SrPdZn2Sn (space group Imm2); r2SCAN; atomic volume: 22.0 Å³/atom
rhombohedral Bi6SeO12 (space group R-3, no. 148); r2SCAN; atomic volume: 15.1 Å³/atom
monoclinic Nb2V3W2 (space group C2/m, no. 12); r2SCAN; atomic volume: 15.4 Å³/atom
Mg2ZnAl2 (space group C2/c); r2SCAN; atomic volume: 19.3 Å³/atom
Sc2GaAs (space group Cmcm); r2SCAN; atomic volume: 20.4 Å³/atom
CsRb2BiF6 (space group R3), +1% biaxial strain in the (0001) plane; r2SCAN+SOC; atomic volume: 23.3 Å³/atom
tetragonal TiTe4 (space group P4/mcc, no. 124); r2SCAN+rVV10; atomic volume: 29.3 Å³/atom
tetragonal silicon carbide (SiC) (space group P-4m2, no. 115), -1% biaxial strain in the (001) plane; N12; atomic volume: 9.8 Å³/atom; vs experimental value: unstrained SiC (R3m): volume = 10.35 Å³/atom (diffraction)
triclinic Dy(IO3)3·2H2O (space group P-1, no. 2); r2SCAN+rVV10; atomic volume: 12.3 Å³/atom; vs experimental value: volume = 13.26 Å³/atom (293 K, diffraction)
orthorhombic beryllium tetraboride (BeB4) (space group Pnma, no. 62); r2SCAN; atomic volume: 8.3 Å³/atom
Ba2Y0.25Tm0.75RuO6 (space group Fm-3m, no. 225), random substitutional alloy; r2SCAN; atomic volume: 14.3 Å³/atom
orthorhombic La2PdAgBi4 (space group Pccm, no. 49); r2SCAN+rVV10; atomic volume: 27.4 Å³/atom
Y2Co2AlSn3 (space group Cm); r2SCAN; atomic volume: 19.6 Å³/atom
orthorhombic LaPd2Si (space group Cmcm, no. 63); r2SCAN; atomic volume: 20.0 Å³/atom
C7H6N2 (space group P21); r2SCAN+rVV10; atomic volume: 9.2 Å³/atom; vs experimental value: volume = 9.55 Å³/atom (110 K, diffraction)
monoclinic Ca5Ag5Zn2 (space group C2/m, no. 12); r2SCAN; atomic volume: 24.7 Å³/atom
monoclinic Mo3As5 (space group C2/m, no. 12); r2SCAN+rVV10; atomic volume: 16.6 Å³/atom
tetragonal Rb3OsH7 (space group P42/mnm, no. 136); r2SCAN; atomic volume: 17.2 Å³/atom
monoclinic Cs2Cu3SnF12 (space group P21/c, no. 14); r2SCAN; atomic volume: 16.4 Å³/atom
CuInTiSe3 (space group Cmcm); r2SCAN; atomic volume: 21.6 Å³/atom
tetragonal ordered InSb0.5P0.5 (space group I-42d, no. 122); HSE06+D3; atomic volume: 28.7 Å³/atom
monoclinic ZrTeS4 (space group P2/m, no. 10); r2SCAN+rVV10; atomic volume: 23.9 Å³/atom
Na2Sc24Sb6N21 (space group C2/m); r2SCAN; atomic volume: 14.9 Å³/atom
monoclinic Gd4Te7 (space group P2, no. 3); r2SCAN+rVV10; atomic volume: 30.3 Å³/atom
Tl2AgCuCl5 (space group Cmc21); r2SCAN+U+rVV10; atomic volume: 24.5 Å³/atom
ZnO (space group F-43m); r2SCAN; atomic volume: 11.9 Å³/atom; vs experimental value: ZnO (P63mc): volume = 11.90 Å³/atom (293 K, diffraction)
Hg2Be3SSe4 (space group R3m); r2SCAN; atomic volume: 21.1 Å³/atom
rhombohedral K2AlTlI6 (space group R3, no. 146); r2SCAN; atomic volume: 43.1 Å³/atom
tetragonal Ru3ZnSi2 (space group P4/mmm, no. 123); r2SCAN+SOC; atomic volume: 12.7 Å³/atom
tetragonal CaAuAs (space group I41md, no. 109); r2SCAN; atomic volume: 23.0 Å³/atom
LaAuF6 (space group Fm-3m); SevenNet-l3i5 (machine-learned potential); atomic volume: 22.0 Å³/atom
monoclinic ScIn2Br5 (space group C2/c, no. 15); r2SCAN+rVV10; atomic volume: 30.5 Å³/atom